CaAlSiH (P3m1) by GGA-PBEsol (remark: without LO-TO splitting) -> maximum zone-center phonon frequency (no LO-TO splitting) 1186 cm^-1
NiRuAl2 (No. 123) by GGA-PBEsol (remark: without LO-TO splitting) -> maximum zone-center phonon frequency (no LO-TO splitting) 386 cm^-1
LiBr(ClO2) (C2/m) by r2SCAN+D4 (remark: without LO-TO splitting) -> maximum zone-center phonon frequency (no LO-TO splitting) 887 cm^-1
fluorite-type scandium dihydride by PET-OMAD-S (machine-learned potential) (remark: without LO-TO splitting) -> maximum zone-center phonon frequency (no LO-TO splitting) 1193 cm^-1
AuBaAs (No. 187) by GGA-PBEsol (remark: without LO-TO splitting) -> maximum zone-center phonon frequency (no LO-TO splitting) 154 cm^-1
InAl2NAs2 (No. 119) by GGA-PBEsol (remark: without LO-TO splitting) -> maximum zone-center phonon frequency (no LO-TO splitting) 434 cm^-1
TiPN3 (Pmc21) by r²SCAN (remark: without LO-TO splitting) -> maximum zone-center phonon frequency (no LO-TO splitting) 1186 cm^-1
TiTaCu2 (P-6m2) by EAM (force field) (remark: without LO-TO splitting) -> maximum zone-center phonon frequency (no LO-TO splitting) 264 cm^-1
niobium disulfide, free-standing 2D crystal by GGA-PBEsol (remark: without LO-TO splitting) -> maximum zone-center phonon frequency (no LO-TO splitting) 389 cm^-1
Fr2YAcS4 (No. 166) by r²SCAN (remark: without LO-TO splitting) -> maximum zone-center phonon frequency (no LO-TO splitting) 275 cm^-1
HfMoN (P3m1) by r²SCAN (remark: without LO-TO splitting) -> maximum zone-center phonon frequency (no LO-TO splitting) 556 cm^-1
rock-salt sodium chloride (No. 225), -0.8% uniaxial strain along [110] by GGA-PBEsol (remark: without LO-TO splitting) -> maximum zone-center phonon frequency (no LO-TO splitting) 174 cm^-1 [experiment: NaCl (Fm-3m): highest zone-centre phonon = 164 cm⁻¹ (film, far-infrared transmission)]
B6P (R-3m), -1.2% biaxial strain in the (0001) plane by GGA-PBEsol (remark: without LO-TO splitting) -> maximum zone-center phonon frequency (no LO-TO splitting) 1077 cm^-1
Hf2MoNbN4 (No. 119) by SevenNet-l3i5 (machine-learned potential) (remark: without LO-TO splitting) -> maximum zone-center phonon frequency (no LO-TO splitting) 563 cm^-1
niobium diarsenide (No. 12) by GGA-PBEsol (remark: without LO-TO splitting) -> maximum zone-center phonon frequency (no LO-TO splitting) 297 cm^-1 [experiment: highest zone-centre phonon = 300 cm⁻¹ (monoclinic, single crystal, 10 K, polarized Raman scattering)]
Ba2MgB2S6 (R-3m) by HSE (remark: without LO-TO splitting) -> maximum zone-center phonon frequency (no LO-TO splitting) 858 cm^-1